{"formula": "BiCa2O6Ta", "sg": "R-3", "xc": "r2SCAN+D3(BJ)-ATM", "lowest ω_opt(Γ) (< 0 if imaginary) [cm-1]": 81.28, "ε∞ (isotropic average)": 4.992, "static refractive index n(0) averaged over directions": 2.234, "ne − no": -0.037}
{"formula": "IrNi", "sg": "Pmmn", "xc": "hybrid DFT (HSE06)", "lowest ω_opt(Γ) (< 0 if imaginary) [cm-1]": 121.5}
{"formula": "4H-tin(IV) sulfide", "sg": "P63mc", "case": "under 2 GPa pressure", "experimental value": "SnS2 (P-3m1): thermal conductivity = 3.45 W/(m K) (nanostructure, 16 nm, in the basal plane, 295 K, microfabricated thermoelectric measurement platform)", "xc": "r2SCAN+D3(BJ)", "lowest ω_opt(Γ) (< 0 if imaginary) [cm-1]": 36.32, "κl,avg (300 K) [W/mK]": 12.34, "lattice contribution to the thermal conductivity normal to the c axis at 300 K [W/mK]": 16.48, "lattice contribution to the c-axis thermal conductivity at 300 K [W/mK]": 4.042, "directionally averaged lattice thermal conductivity at 300 K without isotope scattering [W/mK]": 12.69}
{"formula": "GeSb2Se2Te2", "sg": "R-3m", "case": "+1% isotropic strain within the (10-10) plane", "xc": "DFT (PBEsol)", "lowest ω_opt(Γ) (< 0 if imaginary) [cm-1]": 25.77}
{"formula": "BiCuO4", "sg": "Cmmm", "case": "-0.5% isotropic strain within the (001) plane", "xc": "DFT (r2SCAN)", "lowest ω_opt(Γ) (< 0 if imaginary) [cm-1]": 120.3}
{"formula": "HfPt2Se6", "sg": "R-3", "xc": "r2SCAN+D3(BJ)", "lowest ω_opt(Γ) (< 0 if imaginary) [cm-1]": -48.77}
{"formula": "ordered Ge0.75Si0.25O2", "sg": "Immm", "xc": "DFT (r2SCAN)", "lowest ω_opt(Γ) (< 0 if imaginary) [cm-1]": 181.8, "κl,avg (300 K) [W/mK]": 36.19, "directionally averaged lattice thermal conductivity at 300 K without isotope scattering [W/mK]": 37.78}
{"formula": "RaAuSeF", "sg": "P4/nmm", "case": "on the lattice of RaAuSF", "xc": "PET-MAD-S 1.6 (machine-learned potential)", "lowest ω_opt(Γ) (< 0 if imaginary) [cm-1]": -35.49}
{"formula": "TiSn2", "sg": "I4/mcm", "xc": "hybrid DFT (HSE06)", "lowest ω_opt(Γ) (< 0 if imaginary) [cm-1]": 60.93}
{"formula": "palmierite-type barium orthovanadate", "xc": "DFT (r2SCAN)", "lowest ω_opt(Γ) (< 0 if imaginary) [cm-1]": 40.88}
{"formula": "HfSe2SnTe2", "sg": "C2/m", "case": "+1% isotropic strain within the (100) plane", "xc": "r2SCAN+D3(BJ)", "remark": "doubtful: it relaxed to a cell whose proportions differ from the given one's by over 8%", "lowest ω_opt(Γ) (< 0 if imaginary) [cm-1]": 31.86}
{"formula": "MgHgSe2", "sg": "P3m1", "xc": "hybrid DFT (HSE06)", "lowest ω_opt(Γ) (< 0 if imaginary) [cm-1]": 22.64}